HfSi2N4 [P21/m] was studied in PET-MAD-S 1.6+D3(BJ) (machine-learned potential), where its ΔE_f equals -1.39 eV atom⁻¹.

tetragonal KTlRuCl4 [I4mm, no. 107] was studied in r2SCAN+rVV10, where its ΔE_f equals -1.20 eV atom⁻¹.

rhombohedral Al2SeS [R3m, no. 160] (on the lattice of Ga2SeS) was studied in r2SCAN+D3(BJ), where its calculated minimum direct band gap equals 2.612 eV.

monoclinic KGaSnO4 [C2/m, no. 12] was studied in DFT (r2SCAN), where its D_calc equals 4.67 g cm⁻³, its decomposition energy ΔE_d (compound minus competing phases) equals 24 meV/atom and its E_coh equals 4.56 eV atom⁻¹.

HfSeS [R-3m] was studied in DFT (r2SCAN) (remark: without LO-TO splitting), where its highest Γ-point phonon frequency equals 313 cm^-1.

Within PBE+SOC, tetragonal ZrNbC2 [P4/nmm, no. 129] (2 + 2 superlattice) is found to have an electronic density of states near the Fermi level (within about 0.4 eV) of 0.318 states/eV per atom.

orthorhombic CsBiMo2O8 [Pccm, no. 49] was studied in DFT (r2SCAN), where its D_calc equals 5.44 g cm⁻³, its decomposition energy ΔE_d (compound minus competing phases) equals -17 meV/atom and its E_coh equals 5.14 eV atom⁻¹.

CaLu3Pd4 [Im-3m] (wavelength: 633, thickness: 10) was studied in DFT (PBEsol), where its smallest principal value of ħω_p equals 6.15 eV, its reflectance (633 nm) equals 68 %, its LSPR quality factor −ε′/ε″ (λ = 633 nm) equals 1.24, its CIELAB L* equals 78, its a* equals 9 and its b* (yellowness/blueness) equals 19.

orthorhombic CoRhGe [Pnma, no. 62] (no spin) was studied in DFT (r2SCAN), where its D_calc equals 10.31 g cm⁻³, its E_coh equals 4.83 eV atom⁻¹ and its N(E_F) equals 1.011 per eV per atom.

Within DFT (r2SCAN), cubic Sc6InSnC2 [Fm-3m, no. 225] is found to have an electronic density of states near the Fermi level (within about 0.4 eV) of 0.336 states/eV per atom.

Within DFT (r2SCAN), rhombohedral La3Cu2S2 [R-3m, no. 166] is found to have a net magnetization of 0.00 μB/atom.

triclinic GaRuCl7 [P-1, no. 2] (anion: Cl) was studied in r2SCAN+rVV10, where its ΔE_rxn for hydrolytic decomposition yielding HCl equals -0.11 eV per H₂O.

α2-Ti3Ga (+1.5% uniaxial strain along [11-20]) was studied in PET-MAD-S 1.6+D3(BJ) (machine-learned potential), where its lowest zone-center optical phonon frequency (negative if imaginary) equals 133.7 cm^-1.

Within SevenNet-l3i5 (machine-learned potential), trigonal ScAlN2 [P3m1, no. 156] (+2.4% biaxial strain in the (0001) plane, other dimensions held) is found to have a total energy per atom referenced to zero strain of 16.15 meV/atom and an average in-plane stress (tensile positive) of 8.173 GPa.

Pd3Pt3Sn2Si [P-62m] was studied in DFT (r2SCAN), where its shear modulus equals 49.6 GPa and its Young's modulus E equals 136 GPa.

Within r2SCAN+U, orthorhombic MnCl2 [Pbcn, no. 60] is found to have a net magnetization of 0.00 μB/atom.

α-cristobalite SiO2 [P41212] (at 1.5 GPa) was studied in DFT (PBEsol), where its C33 equals 45.73 GPa, its C44 equals 68.03 GPa, its ν_VRH equals -0.124, its longitudinal wave velocity of the polycrystalline aggregate equals 5.288 km/s, its speed of sound (shear waves, polycrystal) equals 3.940 km/s and its Debye temperature from elastic constants equals 530.0 K. In the lab, SiO2 (P41212) at ambient pressure shows a C33 of 42.4 GPa (single crystal, Brillouin scattering). In the lab, SiO2 (P43212) at ambient pressure shows a C44 of 67.2 GPa (Brillouin scattering). In the lab, SiO2 (amorphous) at ambient pressure shows a transverse speed of sound of 3.76 km/s. In the lab, SiO2 (amorphous, fused quartz) at ambient pressure shows a longitudinal speed of sound of 5970 m/s (ultrasound). In the lab, SiO2 (α-cristobalite, P41212) at ambient pressure shows a Poisson's ratio of -0.16 (average over directions) and a Debye temperature of 475 K (calorimetric, low-temperature limit, approximate).

Within DFT (PBEsol), S_Br in a sheet of InBiPBr (under +2% of biaxial strain in its plane, 25% S) is found to have a vertical distance between the top and bottom atoms of 4.803 angstrom, a mean distance between the dopant and its 3 nearest neighbours of 2.589 angstrom and a relative change in area per atom of 0.000 %.

Within r2SCAN+D4, Sb4H3Cl9 [Pm] is found to have a ΔE_f of -0.73 eV atom⁻¹.

tetragonal ScInN2 [P4/mmm, no. 123] was studied in DFT (PBEsol) (remark: doubtful), where its reciprocal of the direction-averaged inverse hole effective mass equals 0.517 m_0.

monoclinic Ca3Si2P4 [P21/c, no. 14] was studied in DFT (r2SCAN), where its ΔE_f equals -1.04 eV atom⁻¹.

orthorhombic SrPd [Cmcm, no. 63] was studied in DFT (r2SCAN), where its incompressibility equals 43 GPa.

Within DFT (PBEsol), Hf2Ge [I4/mcm] (+1.2% biaxial strain in the (001) plane) (remark: doubtful) is found to have a phonon-limited basal-plane resistivity at 300 K of 40.54 uOhm cm, a phonon-limited resistivity along the c axis at 300 K of 16.55 uOhm cm, an electron-phonon coupling strength λ of 0.306 and an electron MFP at 300 K of 8.605 nm. In experiments on unstrained Hf2Ge (I4/mcm), the resistivity is 40 μΩ cm (polycrystal, 293 K, four-probe).

Within DFT (r2SCAN), chalcopyrite LiInTe2 is found to have an incompressibility of 26 GPa.